| Crystal | Space group | System | Theory | Remark | Result | expt. |
|---|---|---|---|---|---|---|
| AgGaSiSe$_4$ | I$\bar{4}$, #82 | evaluated at temperature T = 300 K | r2SCAN+rVV10 | - | frequency below which heat is carried (50%) 26 cm-1; frequency below which heat is carried (90%) 68 cm-1 | - |
| ZrNb3Mn8 | Cm | - | DFT-r2SCAN | - | energy of formation -0.08 eV/atom | - |
| LaIrAl3 | I4mm | - | DFT-PBEsol | - | volume 19.8 Å³/atom | - |
| hexagonal BaAgSb (0001)/trigonal HfSe$_2$ (0001) stack | - | - | r2SCAN+rVV10 with HSE06 band edges | - | valence offset (film less substrate) 1.36 eV; conduction offset (film less substrate) 0.720 eV | - |
| Ca2Bi3 | Pnna | - | r2SCAN+rVV10 | - | energy of formation -0.75 eV/atom | - |
| AgZnVO$_4$ | I$\bar{4}$, #82 | - | DFT-r2SCAN | - | elastic constant (C16) -0.8 GPa | - |
| CsRbSrF$_4$ | I4mm, #107 | - | DFT-r2SCAN | - | hole mass (along c) 42 m_e | - |
| Pu$_2$Cl$_3$F$_2$ | C2/m, #12 | - | r2SCAN+U | - | field gradient Vzz (F) -3.14 ×10²¹ V/m²; field gradient's asymmetry (F) 0.34 | - |
| Nb$_2$VRu | P4/mmm, #123 | - | DFT-r2SCAN | - | mean Bader basin volume (Nb) 15.2 Å³; mean Bader basin volume (V) 12.4 Å³; mean Bader basin volume (Ru) 19.6 Å³ | - |
| Nb$_3$Mo$_3$Al$_2$ | Pmm2, #25 | - | DFT-r2SCAN | - | density 7.94 g/cm³; energy above competing phases 39 meV/atom; cohesive energy 5.67 eV/atom; states at Fermi level 0.93 per eV per atom | - |
| InGaTe$_2$S | Cm, #8 | - | BEEF-vdW | - | energy of formation -0.36 eV/atom | - |
| PdSeO3 | C2/m | Nd on Pd's site | DFT-HSE06 | further charges may be stable; 4f levels left out | transition level above valence band (+1/0) 1.51 eV; transition level below conduction band (+1/0) 0.68 eV | - |
| BaLaNO | R3m | - | DFT-PBEsol | - | volume 19.4 Å³/atom | - |
| CaAl$_2$SiSn | P3m1, #156 | in the SrAl$_2$SiSn lattice | DFT-PBEsol | - | resistivity from phonons at 300 K (in the basal plane) 49.59 μΩ cm; resistivity from phonons at 300 K (along c) 272.2 μΩ cm; electron-phonon coupling constant λ 0.396; electrons' mean free path at 300 K 6.248 nm | - |
| Sr2Rh2Cu | Immm | - | DFT-r2SCAN | - | log moment slope with log volume 2.24; hydrostatic bulk modulus 67.8 GPa | - |
| MgIr$_2$Ge | Cmcm, #63 | - | DFT-r2SCAN | - | states at the Fermi level 0.67 per eV per atom | - |
| ilmenite NiTiO$_3$ | R$\bar{3}$, #148 | - | PBE0 | the highest polar mode's | TO phonon at Γ 706 cm⁻¹ | - |
| In4As3P | P-43m | - | r2SCAN+rVV10 | - | isochoric specific heat at 298 K 0.262 J/(g K) | - |
| CaAlAtO$_6$ | P$\bar{3}$1c, #163 | - | DFT-r2SCAN | - | nearest neighbours (Al–O) 1.91 Å; nearest neighbours (At–O) 1.99 Å; nearest neighbours (Ca–O) 2.40 Å | - |
| CaSc2AlO | P4/mmm | - | DFT-r2SCAN | - | states at the Fermi level per eV per atom of its element (Ca 3d) 0.29; states at the Fermi level per eV per atom of its element (Sc 3d) 0.98; states at the Fermi level per eV per atom of its element (Al 3p) 0.022; states at the Fermi level per eV per atom of its element (O 2p) 0.027 | - |
| Cd$_4$ZnSSe$_4$ | R3m, #160 | (11$\bar{2}$0) slab, film 6.3 angstroms in thickness | PET-MAD-S 1.6 (machine-learned potential) | - | surface energy 0.41 J/m2 | - |
| Y$_3$Pt$_4$In$_4$ | Immm, #71 | - | DFT-r2SCAN | - | wavelength (dip in reflectance) 570 nm; reflectance (dip in reflectance) 48 % | - |
| SbBiTeSe2 | Cm | - | r2SCAN+rVV10 | - | calculated band gap 0.66 eV | SbBiTeSe2 (tetradymite solid solution, R-3m): band gap 0.3 eV (77 K, scanning tunneling spectroscopy) |
| VPd$_5$Cu$_2$ | I4/mmm, #139 | - | DFT-r2SCAN | - | resistivity times mean free path along worst axis 19.9 ×10⁻¹⁶ Ω m² | - |